{"formula": "KLa4Ti3NbO15", "sg": "P-3", "xc": "DFT-r2SCAN", "net moment [μB per atom]": 0.00}
{"formula": "Cd2ZnHgTe4", "sg": "Cm", "xc": "SevenNet-0+D3(BJ) (machine-learned potential)", "transverse speed of sound in a polycrystal [km/s]": 1.179, "elastic Debye temperature [K]": 123.8}
{"formula": "Cs2GeBrCl3", "sg": "Aem2", "xc": "r2SCAN+rVV10", "density [g/cm³]": 3.56, "energy above competing phases [meV/atom]": 9, "cohesive energy [eV/atom]": 3.30}
{"formula": "CaEu3Si2O8", "sg": "P-3m1", "xc": "DFT-r2SCAN", "density [g/cm³]": 5.85, "energy above competing phases [meV/atom]": 46, "cohesive energy [eV/atom]": 6.12}
{"formula": "orthorhombic WTiO₄", "sg": "Cmmm", "case": "(010) biaxial strain, ε∥ = +2%, ε⊥ = 0", "xc": "DFT-PBE", "remark": "doubtful", "energy relative to the unstrained cell [meV/atom]": 16.71}
{"formula": "zincblende aluminium phosphide", "sg": "F-43m", "case": "+2% uniaxial strain parallel to [001]", "experiment": "unstrained AlP (cubic, F-43m): density 2.4 g/cm³ (300 K)", "xc": "DFT-PBEsol", "density [g/cm³]": 2.336, "mean distance to the nearest neighbour [Å]": 2.374, "shortest distance from Al to its first shell of neighbours [Å]": 2.374, "longest distance from Al to its first shell of neighbours [Å]": 2.374, "mean transverse strain [%]": -0.665}
{"formula": "orthorhombic Li₂CaSnS₄", "sg": "Pmn2₁", "xc": "PBEsol, for one domain at 0 K", "size of the longitudinal piezoelectric coefficient d along c [pC/N]": 65.7}
{"formula": "tetragonal TaNb", "sg": "P4/nmm", "experiment": "Nb0.5Ta0.5 (alloy, Im-3m): resistivity 16.66 μΩ cm (300 K, drawn wire); TaNb (alloy, Im-3m): electron–phonon coupling constant 0.78 (by McMillan's formula, from measured Tc and Debye temperature)", "xc": "DFT-PBEsol", "lowest optical phonon at the zone centre (negative if imaginary) [cm⁻¹]": 103.2, "resistivity from phonons at 300 K (in the basal plane) [μΩ cm]": 17.43, "resistivity from phonons at 300 K (along c) [μΩ cm]": 16.33, "electron-phonon coupling constant λ": 1.079, "electrons' mean free path at 300 K [nm]": 2.942}
{"formula": "cubic Au₂ZrAl", "sg": "Fm-3m", "xc": "DFT-r2SCAN", "width of the hyperbolic range of photon energy [eV]": 0.00, "chroma C*": 4, "lightness L*": 79, "redness a*": 1, "yellowness b*": 4, "least plasma energy over polarisations [eV]": 5.49}
{"formula": "rhombohedral yttrium oxide chloride", "xc": "HSE06+D3", "calculated band gap [eV]": 5.78}
{"formula": "RbKAuAs", "sg": "Pbcm", "xc": "r2SCAN+rVV10", "volume [Å³ per atom]": 30.2}
{"formula": "orthorhombic MnGa₂N₃", "sg": "Cmc2₁", "xc": "DFT-r2SCAN", "net moment [μB per atom]": 0.67}
{"formula": "orthorhombic Ca₂LaFe₃O₈", "sg": "Pmc2₁", "xc": "r2SCAN+U", "volume [Å³ per atom]": 12.3}
{"formula": "NiAlSi2P4", "sg": "I-42m", "xc": "DFT-r2SCAN", "volume [Å³ per atom]": 17.9}
{"formula": "trigonal GaAl₂N₃", "sg": "P3m1", "case": "-1% equibiaxial strain in (0001)", "xc": "DFT-PBE", "energy relative to the unstrained cell [meV/atom]": 3.451, "mean in-plane stress, positive in tension [GPa]": -4.755}
{"formula": "tetragonal BeZnS₂", "sg": "P-4m2", "xc": "PET-OMAD-S (machine-learned potential)", "shear modulus (Hill average) [GPa]": 45.90, "Young's modulus (Hill average) [GPa]": 116.5, "highest zone-centre vibration of the computed cell [cm⁻¹]": 570.0, "energy of mixing from ZnS and BeS in the F-43m structure [meV/atom]": 26.03, "Poisson's ratio (Hill average)": 0.269, "longitudinal speed of sound in a polycrystal [km/s]": 6.472}
{"formula": "orthorhombic POBrF₂", "sg": "Pnma", "xc": "r2SCAN+rVV10", "net moment [μB per atom]": 0.00}
{"formula": "monoclinic Mn₃O₂F₂", "sg": "C2/m", "xc": "DFT-HSE06", "calculated least direct gap [eV]": 1.53}
{"formula": "orthorhombic Mg₃Au", "sg": "Pnma", "xc": "DFT-r2SCAN", "energy of formation [eV per atom]": -0.41}
{"formula": "ZnSnO3", "sg": "P2/c", "xc": "MACE-MPA-0+D3(BJ) (machine-learned potential)", "volume [Å³ per atom]": 11.4}
{"formula": "Ba5Te2O11", "sg": "Immm", "xc": "r2SCAN+rVV10", "density [g/cm³]": 6.24, "energy above competing phases [meV/atom]": 48, "cohesive energy [eV/atom]": 5.08}
{"formula": "beta-chromium(III) arsenate", "xc": "r2SCAN+U", "calculated least direct gap [eV]": 2.44}
{"formula": "Na2BaSiO4", "sg": "I-42m", "xc": "DFT-r2SCAN", "volume [Å³ per atom]": 14.1}
{"formula": "w-aluminium nitride", "experiment": "formation enthalpy -318 kJ/mol, or -1.648 eV/atom (hexagonal, 298 K)", "xc": "DFT-PBEsol", "energy of formation [eV per atom]": -1.50}